DFT results

Crystal; Space group; System; Functional; Remark; Result; experimental value
C2H6KO10P2V2; P-1, #2; -; HSE06; -; "sizes of the largest moments within atomic spheres (V) 0.73 μB; sizes of the largest moments within atomic spheres (O) 0.11 μB"; -
Ca6GaSn2; P-62m, #189; -; r2SCAN; -; "shear modulus 25.6 GPa; Young's modulus 61.7 GPa; Poisson ratio 0.21; density 3.22 g/cm³; hydrostatic bulk modulus 35.1 GPa; universal anisotropy index 0.08"; -
CrNbSe4S; P21/m, #11; temp. 300 K; r2SCAN+rVV10; -; "cubic forces at classical thermal displacements percent of harmonic 17; four phonon percent of heat carrying phonons scattering 4; tunnelling percent of conductivity 2"; -
Ga6PSb5; P3m1, #156; neutral vacant Sb site (site 1 of 5), 36-atom cell, chemical potentials of the pure elements; PBEsol; doubtful; formation energy 2.49 eV; -
V2IrRh; Cmmm, #65; superlattice with a 1 + 1 repeat; vdW-DF-cx; doubtful: it includes the strain energy of another functional's geometry; formation energy -0.47 eV per atom; -
SrCu3S3; P63/m, #176; -; r2SCAN; -; "mean Bader charge (Sr) 1.53 e; mean Bader charge (Cu) 0.52 e; mean Bader charge (S) -1.03 e"; -
Sc2TiAs3; I4/mmm, #139; -; r2SCAN; -; volume 19.3 Å³ per atom; -
NaCdPO4; Pnma; -; r2SCAN; -; "hole mass (along b) 2.9 m_e; hole mass (along a) 4.3 m_e; hole mass (along c) 7.2 m_e"; -
Pt(100) [Fm-3m]/NdSb(100) [Fm-3m] stack; -; -; r2SCAN+rVV10; -; "work of separation 3.11 J/m²; shortest distance across 2.60 Å; contact potential 1.82 eV"; -
BaLuO6Br; P312, #149; at 6 gigapascals; PBEsol; -; computed band gap 1.15 eV; -
Rh7Ir4Pt; P-1, #2; -; r2SCAN; -; formation energy -0.03 eV per atom; -
Mg2Zn2S2SeTe; Pmm2, #25; superlattice with a 1 + 1 repeat; PBEsol; -; hole mass (harmonic mean over directions) 0.578 m_e; -
BaCu4VO(PO4)4; P4212; -; r2SCAN+U; -; volume 12.2 Å³ per atom; volume = 12.12 Å³/atom (diffraction)
CaCu2S2; P-3m1, #164; -; r2SCAN; -; "energy above hull 17 meV/atom; cohesive energy 4.26 eV/atom; density 4.49 g/cm³"; -
chalcopyrite MgGeAs2; -; -; PBEsol; -; volume 24.6 Å³ per atom; -
Ag2NaInI4; P2/m, #10; with the lattice vectors of K2NaInI4; PBEsol; -; "lowest optical phonon at the zone centre (negative if imaginary) -53.31 cm⁻¹; mean electronic relative permittivity 5.440; long-wavelength refractive index (mean over directions) 2.332"; -
Ca2ZnAsN; P21/m, #11; p-type carriers; HSE06 + SOC; -; "Seebeck coefficient at 300 K (doping 1e+18 per cm³) 409 μV/K; Seebeck coefficient at 300 K (doping 1e+19 per cm³) 220 μV/K; Seebeck coefficient at 300 K (doping 1e+20 per cm³) 79 μV/K; Seebeck coefficient at 300 K (doping 1e+21 per cm³) 19 μV/K"; -
Mg6Rh5Bi; Immm, #71; -; r2SCAN; -; "width of hyperbolic range 0.00 eV; mean interband ε2 from 800 to 2500 nm 44"; -
MgAu4Sn; F-43m; -; MACE-MPA-0 (machine-learned potential); -; volume 20.7 Å³ per atom; -
Pd2AuO4; I41/a, #88; -; r2SCAN; -; "interband ε2 (0.5 eV) 15; interband ε2 (0.75 eV) 12; interband ε2 (1 eV) 7.5; interband ε2 (1.25 eV) 3.5; interband ε2 (1.5 eV) 6.1; interband ε2 (2 eV) 9.3"; -
Y2ScCrS6; P21/c, #14; -; r2SCAN shifted to the HSE06 gap; -; "refractive index at long wavelengths 2.75; electronic permittivity 7.56; refractive index at 589 nm 3.11; birefringence at long wavelengths 0.086; birefringence at 589 nm 0.222; onset of direct absorption at 1 per μm 2.20 eV"; -
RbAtF; I4/mmm, #139; -; r2SCAN+rVV10; -; formation energy -1.89 eV per atom; -
Ca3AsP; P21/c; -; r2SCAN + SOC; The undoped crystal's own electrons and holes change the coefficient by 10 μV/K or more up to 10¹⁸ per cm³ at 900 K, and the second set's often at heavier doping and lower temperature too. Those values hang on the gap, and on giving electrons and holes the same relaxation time. r2SCAN usually makes a gap too narrow. HSE06 gives these bands a gap of 1.48 eV; "undoped conductivity over relaxation time (600 K) 2.7e-05 ×10¹⁸ per Ω m s; undoped conductivity over relaxation time (900 K) 0.0032 ×10¹⁸ per Ω m s"; -
sulvanite Cu3NbS4; P-43m, #215; W replacing Nb; HSE06; -; "transition level above valence band (+1/0) 1.69 eV; transition level below conduction band (+1/0) 0.94 eV"; -